crystal  space group  case  experiment  method  result
SrCoOSe  P63mc  -  -  r2SCAN and HSE06  electronic permittivity 4.82; ionic permittivity 4.18; refractive index 2.20; birefringence 0.187; reflectance below the gap 0.140; electronic polarisability 10.7 Å³ per formula unit
LaAuO₃  R3̄c  -  LaAuO3 (Pbcm): volume = 15.02 Å³/atom (diffraction)  vdW-DF  volume 15.1 Å³ per atom
CsPd₂Hg  R3̄m  -  -  r²SCAN  states at the Fermi level per eV per atom of its element (Pd 4d) 0.21; states at the Fermi level per eV per atom of its element (Hg 5d) 0.017
FeNi₂  C2/m  -  -  r²SCAN  resistivity times mean free path along worst axis 12.8 ×10⁻¹⁶ Ω m²; spin polarisation of current 61 %
Eu₂Cu₆P₅  I4/mmm  -  -  r²SCAN  highest phonon frequency 371 cm-1; mean phonon frequency 174 cm-1; Debye temperature of the mean phonon frequency 334 K; widest phonon gap 17 cm-1; zero point energy 32.4 meV/atom; isochoric specific heat at 298 K 0.359 J/(g K)
Sr₂B₂S₅  P1  -  -  r2SCAN+rVV10  elastic constant (C44) 12.3 GPa; elastic constant (C55) 17.7 GPa; elastic constant (C66) 14.7 GPa; elastic constant (C14) 0.5 GPa; elastic constant (C15) -8.8 GPa; elastic constant (C16) -6.4 GPa
ordered BaAg₂Sb₁.₅As₀.₅  P4̄m2  Sb-121 Moessbauer spectrometry  -  r2SCAN+rVV10  mean isomer shift against InSb 0.26 mm/s
BaHfSe₃  R3̄c  -  -  r²SCAN  volume 28.1 Å³ per atom